[r2SCAN+U] BaCo2As2O8 (R-3, no. 148): highest mode slope = 4.8 cm-1/GPa, highest mode Gruneisen parameter = 0.29, least Gruneisen parameter of modes from 50 cm-1 = -0.1, bulk modulus = 55 GPa
[r2SCAN meta-GGA] Cr4GaNiS8 (F-43m, no. 216): highest mode slope = 7.3 cm-1/GPa, highest mode Gruneisen parameter = 1.72, least Gruneisen parameter of modes from 50 cm-1 = 0.0, bulk modulus = 93 GPa
[r2SCAN meta-GGA] ordered Hf0.125Ti0.875N (Fm-3m, no. 225): highest mode slope = 3.3 cm-1/GPa, highest mode Gruneisen parameter = 1.42, least Gruneisen parameter of modes from 50 cm-1 = 1.14, bulk modulus = 290 GPa
[r2SCAN+U] GeV2O4F2 (Pnma, no. 62): highest mode slope = 5.7 cm-1/GPa, highest mode Gruneisen parameter = 0.80, least Gruneisen parameter of modes from 50 cm-1 = -0.62, bulk modulus = 116 GPa
[r2SCAN meta-GGA] boron carbide (B13C2): highest mode slope = 4.1 cm-1/GPa, highest mode Gruneisen parameter = 0.60, least Gruneisen parameter of modes from 50 cm-1 = -0.98, bulk modulus = 229 GPa; vs measured: bulk modulus 222 GPa (trigonal boron carbide, ordered, single crystal, 293 K, single-crystal XRD in diamond anvil cell)
[r2SCAN meta-GGA] TaGe (P213, no. 198): highest mode slope = 2.3 cm-1/GPa, highest mode Gruneisen parameter = 1.56, least Gruneisen parameter of modes from 50 cm-1 = 1.1, bulk modulus = 188 GPa
[r2SCAN meta-GGA] Fe3Ge2 (R-3m, no. 166): highest mode slope = 5.2 cm-1/GPa, highest mode Gruneisen parameter = 2.00, least Gruneisen parameter of modes from 50 cm-1 = 0.47, bulk modulus = 122 GPa
[r2SCAN meta-GGA] θ-Al2O3 (C2/m): highest mode slope = 4.3 cm-1/GPa, highest mode Gruneisen parameter = 1.04, least Gruneisen parameter of modes from 50 cm-1 = -0.39, bulk modulus = 204 GPa; vs measured: Al2O3 (phase not stated): bulk modulus 254.4 GPa (298 K, crystalline)
[r2SCAN+rVV10] inverse perovskite Sr3SbN: highest mode slope = 7.5 cm-1/GPa, highest mode Gruneisen parameter = 1.53, least Gruneisen parameter of modes from 50 cm-1 = 0.3, bulk modulus = 52 GPa
[r2SCAN meta-GGA] Ba4NaB3N6 (Im-3m, no. 229): highest mode slope = 9.1 cm-1/GPa, highest mode Gruneisen parameter = 0.37, least Gruneisen parameter of modes from 50 cm-1 = -0.8, bulk modulus = 68 GPa
[r2SCAN meta-GGA] NiSi2 (Fm-3m, no. 225): highest mode slope = 4.3 cm-1/GPa, highest mode Gruneisen parameter = 2.14, least Gruneisen parameter of modes from 50 cm-1 = 2.09, bulk modulus = 162 GPa
[r2SCAN meta-GGA] Rh3SmSi2 (P6/mmm, no. 191): highest mode slope = 4.2 cm-1/GPa, highest mode Gruneisen parameter = 1.87, least Gruneisen parameter of modes from 50 cm-1 = 0.2, bulk modulus = 186 GPa